{"compound": "orthorhombic Sc₂Se₃", "space_group": "Fddd", "method": "HSE06", "computed bandgap [eV]": 1.38, "experiment": "band gap 2.13 eV"}
{"compound": "cubic HfBa₂GeO₆", "space_group": "Fm3̄m", "method": "an optimally tuned hybrid with spin-orbit coupling", "computed bandgap [eV]": 6.53}
{"compound": "tetragonal BAlN₂", "space_group": "P4̄m2", "method": "GGA-PBE", "computed bandgap [eV]": 3.08}
{"compound": "α-Ga₂O₃", "system": "(0001) surface plane, 9.0 Å slab", "method": "revPBE", "computed bandgap [eV]": 3.01, "experiment": "bulk Ga2O3 (α, corundum, R-3c): band gap 5.1 eV"}
{"compound": "tetragonal Rb₂TeO₄", "space_group": "I4̄", "method": "HSE06", "computed bandgap [eV]": 4.73}
{"compound": "tetragonal ordered AlAs₀.₅Sb₀.₅", "space_group": "P4̄m2", "method": "LDA", "computed bandgap [eV]": 0.60}
{"compound": "Sr2SbI", "space_group": "R-3m", "method": "r²SCAN", "computed bandgap [eV]": 1.53}
{"compound": "orthorhombic InPd₂Sb", "space_group": "Pmma", "system": "(100) surface plane, 10.5 Å slab", "method": "r²SCAN", "computed bandgap [eV]": 0.00}
{"compound": "sphalerite (ZnS)", "system": "at a pressure of 1.5 GPa", "method": "WC", "computed bandgap [eV]": 2.12, "experiment": "ZnS (zincblende, F-43m) at ambient pressure: band gap 3.54 eV (300 K, direct)"}
{"compound": "geikielite (TiMgO₃)", "space_group": "R3̄", "system": "(0001) surface plane, 18.7 Å slab", "method": "HSEsol", "computed bandgap [eV]": 3.73, "experiment": "bulk TiMgO3 (geikielite, R-3): band gap 3.7 eV"}
{"compound": "monoclinic VNb₃Lu₄O₁₆", "space_group": "P2", "method": "G0W0 with spin-orbit coupling", "computed bandgap [eV]": 4.25}
{"compound": "B3 ZnO", "system": "ε_biax = +4.5% in the (111) plane", "method": "GW (G₀W₀@PBE)", "computed bandgap [eV]": 1.44, "experiment": "unstrained ZnO (zinc blende, F-43m): band gap 3.27 eV"}
{"compound": "trigonal ordered In₀.₅Ga₀.₅N", "space_group": "P3m1", "system": "ε_biax = +1.2% in the (0001) plane", "method": "GGA-PBE", "computed bandgap [eV]": 0.37, "experiment": "In0.5Ga0.5N (alloy, wurtzite, P63mc): band gap 1.75 eV (film, 295 K, optical absorption)"}
{"compound": "tetragonal SnAl₄Pt₂Ba", "space_group": "P4mm", "method": "r²SCAN", "computed bandgap [eV]": 0.00}
{"compound": "2H-SiC", "space_group": "P6₃mc", "method": "GGA-PBE", "computed bandgap [eV]": 2.28, "experiment": "band gap 3.33 eV (2H, indirect)"}
{"compound": "trigonal ordered AlSe₀.₇₅S₀.₂₅", "space_group": "P3m1", "system": "using the Ga₄Se₃S cell parameters", "method": "PBE+D3(BJ)", "computed bandgap [eV]": 0.98}
{"compound": "cubic Li₂S", "space_group": "Fm3̄m", "system": "using the Li₂Se cell parameters", "method": "HSE06@PBE", "computed bandgap [eV]": 4.36}
{"compound": "rhombohedral Ga₃ScB₄O₁₂", "space_group": "R32", "method": "HSE06", "computed bandgap [eV]": 5.60}
{"compound": "tetragonal HgBiO₂I", "space_group": "P4mm", "method": "HSE06", "computed bandgap [eV]": 2.50}
{"compound": "hexagonal ordered Sc₀.₅Al₀.₅N", "space_group": "P6̄m2", "system": "(112̄0) surface plane, 3.5 Å slab", "method": "HSE06", "computed bandgap [eV]": 2.18}
{"compound": "tetragonal Al₂TiTa", "space_group": "P4/mmm", "system": "superlattice with a 1 + 1 repeat", "method": "r²SCAN", "computed bandgap [eV]": 0.00}
{"compound": "rhombohedral Ba₂NCl", "space_group": "R3̄m", "method": "GGA-PBEsol", "computed bandgap [eV]": 0.90}
{"compound": "rhombohedral PbSiC₂", "space_group": "R3m", "system": "ε_biax = -1% in the (0001) plane", "method": "PBE0@PBE", "computed bandgap [eV]": 1.87}
{"compound": "tetragonal PdS", "space_group": "P4₂/mmc", "method": "HSE06", "computed bandgap [eV]": 0.98, "experiment": "PdS (P42/m): band gap 1.6 eV"}
{"compound": "cubic Tl", "space_group": "Im3̄m", "system": "(111) surface plane, 9.2 Å slab", "method": "GGA-PBEsol", "computed bandgap [eV]": 0.00, "experiment": "bulk Tl (P63/mmc): band gap 0 eV (a metal, no gap)"}
{"compound": "MgCo6Ge6", "space_group": "P6/mmm", "system": "-1% biaxial strain in the (10-10) plane", "method": "LDA", "computed bandgap [eV]": 0.00}
{"compound": "antifluorite Li2Se", "space_group": "Fm-3m", "system": "(111) surface, 3.4 Å film", "method": "PBE0@PBE", "computed bandgap [eV]": 4.61}
{"compound": "cubic perovskite AlLaO₃", "system": "ε_biax = +1% in the (001) plane", "method": "PBE+D3(BJ)", "computed bandgap [eV]": 3.33, "experiment": "unstrained AlLaO3 (R-3c): band gap 5.6 eV (single crystal, optical measurement)"}
{"compound": "trigonal CdS", "space_group": "P3m1", "method": "HSE06+D3", "computed bandgap [eV]": 1.81, "experiment": "CdS (P63mc): band gap 2.58 eV (at 1.3 K)"}
{"compound": "tetragonal FeCuSe₂", "space_group": "I4̄2d", "method": "HSE06", "computed bandgap [eV]": 1.46}
{"compound": "trigonal Zn₂MgO₃", "space_group": "P3m1", "system": "at a pressure of 2 GPa", "method": "HSE06@PBE", "computed bandgap [eV]": 3.00, "experiment": "Zn2MgO3 (alloy, P63mc): band gap 3.99 eV (film, optical transmission)"}
{"compound": "tetragonal TiBeNa₂O₄", "space_group": "I4̄", "method": "HSE06", "computed bandgap [eV]": 6.31}